DFT results

optB86b-vdW predicts that La2Rh4NiPdB2 (I4/mmm) (+1.5% uniaxial strain along [001]) has a N(E) within ~0.2 eV of E_F of 0.205 states/eV per atom.

r²SCAN+D3(BJ)-ATM+SOC gives BaMg3La2 (P4/mmm) a N(E) within ~0.2 eV of E_F of 0.903 states/eV per atom.

rev-vdW-DF2 predicts that TaCu3 (Pm-3m) (cell parameters taken from TaCo3) has a N(E) within ~0.2 eV of E_F of 1.370 states/eV per atom and an average v_F of 2.518 10⁵ m/s.

r²SCAN+SOC gives the (110) surface plane of ordered PdIn0.5Al0.5 (P4/mmm) (t_film = 4.3 Å) (remark: doubtful) a N(E) within ~0.2 eV of E_F of 0.526 states/eV per atom.

PBEsol+D3 predicts that ordered BaZnSi0.5Sn0.5 (P-6m2) has a N(E) within ~0.2 eV of E_F of 0.337 states/eV per atom.

DFT (r2SCAN) gives Pb2Si7C (R3m) (on the lattice of Sn2Si7C) a N(E) within ~0.2 eV of E_F of 0.129 states/eV per atom.

HISS+SOC gives IrCoGeSi (Pmn21) a N(E) within ~0.2 eV of E_F of 0.046 states/eV per atom.

hybrid DFT (HSE06) predicts that Y8Pd (P-62m) has a N(E) within ~0.2 eV of E_F of 0.860 states/eV per atom.

AM05 gives TaNbAgNi (P4mm) a N(E) within ~0.2 eV of E_F of 0.831 states/eV per atom and an average v_F of 2.581 10⁵ m/s.

HISS predicts that Ti4CO5 (C2/m) has a N(E) within ~0.2 eV of E_F of 0.156 states/eV per atom.

DFT (r2SCAN) predicts that ordered PbZn0.5Hg0.5Te2 (P2/m) (under an applied pressure of 1.5 GPa) has a N(E) within ~0.2 eV of E_F of 0.231 states/eV per atom.

WC predicts that TiNb2Mo3 (P4/mmm) has a N(E) within ~0.2 eV of E_F of 1.107 states/eV per atom.

DFT (PBEsol) gives a (11-20) thin film of La3ZnN (around 11 Å in thickness, indices relative to the ordered structure's axes, outermost La exchanged for Nd) a N(E) within ~0.2 eV of E_F of 1.426 states/eV per atom, a spin polarization ratio near the Fermi energy of 44.34 % and a highest spin magnetic moment among all atomic sites of 3.211 μB.

hybrid DFT (HSE06) predicts that Sc3Pt2Sn3 (P-62m) has a N(E) within ~0.2 eV of E_F of 0.354 states/eV per atom.

r²SCAN+rVV10 gives the (110) surface plane of TaMn4Al3 (P4/mmm) (t_film = 10.6 Å) a N(E) within ~0.2 eV of E_F of 0.562 states/eV per atom, a spin polarization ratio near the Fermi energy of -37.67 % and a highest spin magnetic moment among all atomic sites of 3.913 μB.

HSE12s gives hcp Al (P63/mmc) (-1.6% uniaxial strain along [0001]) a N(E) within ~0.2 eV of E_F of 0.361 states/eV per atom and an average v_F of 16.63 10⁵ m/s.

MS-PBEl gives BaZnGa2Al (I-4m2) a N(E) within ~0.2 eV of E_F of 0.342 states/eV per atom.

r²SCAN+rVV10 gives HfAuZnIn (F-43m) a N(E) within ~0.2 eV of E_F of 0.283 states/eV per atom.

DFT (PBEsol) gives LiCu3 (Pmm2) (cell parameters taken from PdCu3) a N(E) within ~0.2 eV of E_F of 0.315 states/eV per atom, an orientationally averaged unscreened plasma frequency of 7.175 eV and a directionally averaged resistivity–mean free path product of 8.682 10⁻¹⁶ Ω m².

DFT (PBEsol) gives Mn2AlSi (I4mm) a N(E) within ~0.2 eV of E_F of 0.573 states/eV per atom, an average v_F of 2.156 10⁵ m/s, a VRH shear modulus G of 101.9 GPa, a VRH-averaged elastic modulus E of 257.6 GPa, a stiffness matrix element C11 of 354.8 GPa and a stiffness matrix element C12 of 54.05 GPa.

Experiment gives Ni3Al (Pm-3m) a Young's modulus of 203.1 GPa (polycrystal, 298 K). Experiment gives Ni3Al (cubic L12, Pm-3m) a Poisson's ratio of 0.305 (ceramic, 300 K). Experiment gives Ni3Al (γ', Pm-3m) a shear modulus of 77 GPa (polycrystalline average). DFT (PBEsol) gives Ni3Al (Cmmm) a N(E) within ~0.2 eV of E_F of 0.928 states/eV per atom, a VRH shear modulus G of 76.43 GPa, a VRH-averaged elastic modulus E of 203.6 GPa, an energy per atom referenced to the Pm-3m structure of 73.46 meV/atom, an isotropic Poisson ratio (VRH) of 0.332 and a polycrystalline longitudinal sound velocity of 6.280 km s⁻¹.

hybrid DFT (HSE06) gives FeSi (Pm-3m) (-0.5% uniaxial strain along [001]) a N(E) within ~0.2 eV of E_F of 0.046 states/eV per atom, an E(ε) − E(0) of 0.413 meV/atom and a longitudinal stress in uniaxial tension (+) or compression (−) of -2.680 GPa.

DFT (r2SCAN) predicts that the (001) surface plane of ullmannite nickel antimony sulfide (t_film = 11.7 Å) has a N(E) within ~0.2 eV of E_F of 0.428 states/eV per atom.

MS-PBEl predicts that Ta2Pd (Fmmm) has a N(E) within ~0.2 eV of E_F of 0.744 states/eV per atom, an average v_F of 4.600 10⁵ m/s and an energy per atom referenced to the P4/nmm structure of 17.28 meV/atom.

DFT (r2SCAN) predicts that MgZn8 (I4/mmm) has a N(E) within ~0.2 eV of E_F of 0.283 states/eV per atom.

BEEF-vdW gives CaAl2Ga4 (I4/mmm) a N(E) within ~0.2 eV of E_F of 0.425 states/eV per atom.

DFT (PBEsol) predicts that Mo2CuAl (P4/mmm) (cell parameters taken from Ti2CuAl) has a N(E) within ~0.2 eV of E_F of 0.534 states/eV per atom, an average v_F of 4.970 10⁵ m/s, an orientationally averaged unscreened plasma frequency of 5.686 eV, a Drude ħω_p (ab-plane component) of 6.300 eV, an unscreened plasma frequency along c of 4.199 eV and a directionally averaged resistivity–mean free path product of 9.604 10⁻¹⁶ Ω m².

DFT (r2SCAN) gives InHgBi2Sb2 (Pm) a N(E) within ~0.2 eV of E_F of 0.451 states/eV per atom.

DFT (PBEsol) predicts that Ag2CuAl2 (I4/mmm) (cell parameters taken from Ag2CuIn2) has a N(E) within ~0.2 eV of E_F of 0.367 states/eV per atom.

DFT (r2SCAN) gives V4LiCuC2 (P-6m2) (remark: doubtful: the average over energy may be far from the value at the Fermi level itself, and can even change the other way) a N(E) within ~0.2 eV of E_F of 0.740 states/eV per atom.

DFT (LDA) predicts that Ag3Cu2 (I4/mmm) has a N(E) within ~0.2 eV of E_F of 0.287 states/eV per atom.

BEEF-vdW predicts that PtBiSe (Pmn21) (+2.25% shear strain between [001] and [100]) has a N(E) within ~0.2 eV of E_F of 0.552 states/eV per atom, an E(ε) − E(0) of 0.802 meV/atom and a shearing stress of 0.448 GPa.